PBEsol run on Al1 O3 Tm1 in P6₃/mmc, No. 194 finished: formation energy = -3.38 eV per atom
r²SCAN run on Li1 Mg1 Pt3 Zn1 in P4mm, No. 99 finished: formation energy = -0.70 eV per atom
r2SCAN+rVV10 run on chalcopyrite ZnGeAs₂ in I-42d, No. 122 finished: formation energy = -0.22 eV per atom [experimental value: formation enthalpy -73.2 kJ/mol, or -0.19 eV/atom]
PBEsol run on C1 Mo1 N1 Ta1 in P3m1, No. 156 finished: formation energy = -0.54 eV per atom
r²SCAN run on Ni1 Si1 Y1 in I4₁md, No. 109 finished: formation energy = -0.84 eV per atom
r²SCAN run on Fe2 In1 V1 in Fm-3m, No. 225 (remark: doubtful: it includes the strain energy of another functional's geometry) finished: formation energy = 0.27 eV per atom
r2SCAN+D4 run on Li1 P1 in P3₂21, No. 154 finished: formation energy = -0.47 eV per atom
r2SCAN+rVV10 run on Cl2 I3 K1 in Cmcm, No. 63 finished: formation energy = -0.84 eV per atom
r²SCAN run on Ca1 F6 Si1 in P312, No. 149 finished: formation energy = -3.76 eV per atom [experimental value: Ca1 F6 Si1 (tetragonal): formation enthalpy -2824 kJ/mol (298.15 K)]
r²SCAN run on Co3 Si1 in P6₃/mmc, No. 194 finished: formation energy = -0.14 eV per atom
r2SCAN+rVV10 run on C2 Mg1 O6 Tl2 in R-3m, No. 166 finished: formation energy = -1.70 eV per atom
PBE run on VF2 in Pa-3 finished: formation energy = -2.42 eV per atom
PBE run on As1 Si1 W1 in P4/nmm, No. 129 finished: formation energy = -0.07 eV per atom
r²SCAN run on Re1 Sc1 V1 in Cmcm, No. 63 finished: formation energy = -0.21 eV per atom
r2SCAN+rVV10 run on Cl2 Nb1 S1 Se1 in Cm, No. 8 finished: formation energy = -1.22 eV per atom
HSE06 run on rock-salt CdTe finished: formation energy = -0.38 eV per atom [experimental value: CdTe (zincblende, F-43m): formation enthalpy -22.1 kcal/mol]
r²SCAN run on D019 YAl₃ in P6₃/mmc, No. 194 finished: formation energy = -0.47 eV per atom [experimental value: formation enthalpy -185.6 kJ/mol (Calvet calorimetry)]
r2SCAN+U run on B1 Mn1 O3 in C2/c, No. 15 finished: formation energy = -2.35 eV per atom
r²SCAN run on N3 Nb1 O2 Ti2 in Cmcm, No. 63 finished: formation energy = -2.11 eV per atom
r²SCAN run on Fe1 Hg3 Se4 in R3m, No. 160 finished: formation energy = -0.24 eV per atom
PET-OMAD-S (machine-learned potential) run on Lu1 Rb1 Se2 in R-3m, No. 166 finished: formation energy = -1.56 eV per atom
r²SCAN run on Co4 Ge2 La3 Si2 in I4/mmm, No. 139 finished: formation energy = -0.59 eV per atom
r2SCAN+rVV10 run on F1 Sb2 Se1 Sr1 in C2/m, No. 12 finished: formation energy = -1.79 eV per atom
PBE run on Au1 La1 Te1 in P6₃/mmc, No. 194 finished: formation energy = -1.02 eV per atom